r2SCAN+rVV10 run on C26H32N2 in P-1 finished: incompressibility = 13 GPa
r2SCAN run on Ca-Pd-Pb compound CaPdPb in P-62m finished: average volume per atom = 23.2 A^3/atom; vs measured: volume 23.00 Å³/atom (diffraction)
PBEsol run on Ti-Nb-Mo compound TiNbMo4 in P-3m1 finished: electronic density of states near the Fermi level (within about 0.2 eV) = 0.713 states/eV per atom, polycrystalline shear modulus in the Voigt-Reuss-Hill approximation = 80.62 GPa, Hill-averaged Young's modulus = 216.9 GPa, elastic stiffness c11 = 341.0 GPa, elastic stiffness c12 = 163.7 GPa, elastic stiffness c13 = 200.3 GPa
r2SCAN + spin-orbit coupling run on C4H2N3S2 in P-1 finished: spin splitting ΔEVB = 0.00 meV, k-linear spin-splitting coefficient of the valence band = 0.00 eV Å, CB spin splitting = 0.00 meV, conduction-band spin-splitting constant α = 0.00 eV Å
r2SCAN run on Ba2PdAgAl6 in R-3m finished: average volume per atom = 23.6 A^3/atom
HSE06 run on Ra-Mg-Pb compound RaMgPb in P4/nmm finished: computed fundamental gap including spin–orbit effects = 0.00 eV
LDA run on potassium thallium copper chloride KTlCu2Cl4 in I222 finished: average volume per atom = 23.3 A^3/atom
HSE06 + spin-orbit coupling run on ordered Sn0.8Ge0.2Te in I4, hole carriers finished: peak τ-scaled power factor σS²/τ at 300 K = 22 ×10¹⁰ W/(m K² s), peak τ-scaled power factor σS²/τ at 600 K = 65 ×10¹⁰ W/(m K² s), peak τ-scaled power factor σS²/τ at 900 K = 110 ×10¹⁰ W/(m K² s)
PBE run on K2B4O7 in P-1 finished: heat of formation = -2.39 eV atom⁻¹; vs measured: K2B4O7 (phase not stated): formation enthalpy -796.9 kcal/mol, or -2.658 eV/atom (polycrystal, 298 K, solution calorimetry)
r2SCAN+rVV10 run on Bi2SbAs in R3m finished: hyperbolic spectral bandwidth Δ(ħω) = 0.00 eV, average interband ε₂ between 800 and 2500 nm = 17
r2SCAN+rVV10 run on SrBa2Br5Cl in Cm (remark: doubtful) finished: effective mass of electrons = 0.78 m_e
r2SCAN shifted to the HSE06 gap run on La2ZrN2Te2 in I4/mmm finished: refractive index in the long-wavelength limit = 3.17, ion-clamped dielectric constant = 10.0, refractive index n (λ = 589 nm) = 3.74, birefringence in the long-wavelength limit = 0.067, 589 nm birefringence = 0.167, energy at which direct absorption first reaches 1 per micrometre = 1.48 eV